Computed values

rock-salt BaS [Fm-3m], at 1 GPa by PBEsol => cell length a 6.288 Å, mass density 4.525 g/cm³, average distance from each atom to its closest neighbor 3.144 Å, shortest Ba–neighbor distance in the first coordination shell 3.144 Å, maximum first-shell bond length around barium 3.144 Å, ΔV/V<sub>0</sub> -2.019 %; vs expt.: BaS (Fm-3m) at ambient pressure: density = 4.25 g/cm³; BaS (rock-salt, Fm-3m) at ambient pressure: a = 6.387 Å
rhombohedral SnP<sub>2</sub>Se<sub>6</sub> [R3] by r2SCAN with independent particles and HSE06's gap => spread in the absorption edge across light polarizations 0.22 eV
orthorhombic lanthanum titanium trioxide by r2SCAN+U => largest local moment 0.65 μ_B, magnetization 0.00 T, E(lowest non-FM order) − E(FM) -6 meV per magnetic atom; vs expt.: ordered moment = 0.57 μB (orthorhombic perovskite, GdFeO3-type, for Ti, neutron powder diffraction); LaTiO3 (phase not stated): saturation moment per atom = 0.0014 μB (4.2 K, weak ferromagnet)
fcc iridium [Fm-3m] by r2SCAN => electrical resistivity at 300 K 5 uOhm cm; vs expt.: resistivity = 5.3 μΩ cm (293 K)
tetragonal CsLiCl<sub>2</sub> [P4/nmm] by r2SCAN+rVV10 => mass density 3.16 g/cm³, signed distance to the hull of all other phases (positive above) 3 meV atom⁻¹, cohesion energy 3.49 eV atom⁻¹
orthorhombic LiSrBiSe<sub>3</sub> [Imm2] by r2SCAN, of the electrons alone, at long wavelengths => linear birefringence 1.319, RI 3.259
CdPbS2 [P-4m2], on the lattice of CdHgS2 by PBEsol => calculated band gap 0.6 eV
orthorhombic LiMgP [Pnma] by r2SCANh => calculated band gap 2.4 eV; vs expt.: LiMgP (F-43m): band gap = 2.43 eV (optical)